Computed values

Ba2FeF6 [Cmce] / r²SCAN+U / elastic constant (C11): 99.7 GPa / elastic constant (C12): 48.3 GPa / elastic constant (C13): 48.3 GPa / elastic constant (C22): 76.8 GPa / elastic constant (C23): 46.4 GPa / elastic constant (C33): 77.0 GPa
MoBaF6 [R-3] / r²SCAN+U shifted to the HSE06 gap / calculated onset above band gap: 3.17 eV / onset of direct absorption at 10 per μm: 5.74 eV / direct absorption at 589 nm: 0.00 per μm / efficiency of an ideal solar cell 0.5 μm thick by direct absorption: 1.3 %
antifluorite lithium telluride, at T = 300 K / DFT-r2SCAN / median free path (heat carriers): 38 nm / median speed (heat carriers): 2.0 km/s / median lifetime (heat carriers): 18 ps
AuLaO2 [P63/mmc] / DFT-r2SCAN / highest phonon frequency: 655 cm-1 / mean phonon frequency: 249 cm-1 / Debye temperature of the mean phonon frequency: 478 K / widest phonon gap: 73 cm-1 / zero point energy: 46.4 meV/atom / isochoric specific heat at 298 K: 0.231 J/(g K)
lithium hydroxide (LiOH) [P4/nmm] / vdW-DF2 / formation energy: -1.73 eV per atom; vs experimental value: formation enthalpy = -484.93 kJ/mol (298.15 K)
Cu4RhMg5 [P4/mmm] / DFT-r2SCAN / volume: 15.1 Å³ per atom
NbCoTlSe3 [P21/m] / DFT-r2SCAN / electrons per atom (filled shells, Tl 6s): 1.9 / band centre from the valence band top (filled shells, Tl 6s): -5.58 eV / electrons per atom (filled shells, Tl 6p): 1.0 / electrons per atom (filled shells, Co 3d): 7.7 / band centre from the valence band top (filled shells, Co 3d): -2.31 eV / electrons per atom (filled shells, Nb 4d): 4.1
Al2V5C3 [R-3m] / r²SCAN+DMFT at 600 K with a fixed double counting / magnetic ions' share of the states at the poorer edge of the gap by DMFT, taken as 0 if there is no gap or a wide band sets it: 0.00 %
RhMg2Ge2 [P4/mbm] / DFT-r2SCAN / field gradient Vzz (Mg): -0.26 ×10²¹ V/m² / field gradient's asymmetry (Mg): 0.01 / quadrupole coupling size (Mg): 1.24 MHz / highest NQR line (Mg): 0.371 MHz / field gradient Vzz (Rh): 6.76 ×10²¹ V/m² / field gradient's asymmetry (Rh): 0.00
PdNdSb2 [P4/nmm] / DFT-r2SCAN / width of hyperbolic range: 0.00 eV / mean interband ε2 from 800 to 2500 nm: 37
Li6BiSb [R-3m] / DFT-r2SCAN / volume: 18.1 Å³ per atom
Al2BaSi2 [Pnma] / DFT-r2SCAN / states at the Fermi level: 0.071 per eV per atom
barium titanium sulfide (BaTiS3) [R-3c] / MS1 / volume: 22.7 Å³ per atom; vs experimental value: BaTiS3 (P63/mmc): volume = 22.92 Å³/atom (diffraction)
Y2Pt5Cu5 [Pmmm] / DFT-r2SCAN / nearest neighbours (Cu–Cu): 2.44 Å / nearest neighbours (Pt–Cu): 2.53 Å / nearest neighbours (Y–Cu): 2.94 Å
Ti3Mg4N6 [R-3m] / DFT-r2SCAN / energy above competing phases: 24 meV/atom / states at Fermi level: 0.14 per eV per atom
YPdSn [P-62m] / DFT-r2SCAN / electrons per atom (filled shells, Y 4d): 2.1 / band centre from the Fermi level (filled shells, Y 4d): -2.18 eV / electrons per atom (filled shells, Pd 4d): 9.3 / band centre from the Fermi level (filled shells, Pd 4d): -3.00 eV / electrons per atom (filled shells, Sn 5s): 1.3 / band centre from the Fermi level (filled shells, Sn 5s): -7.77 eV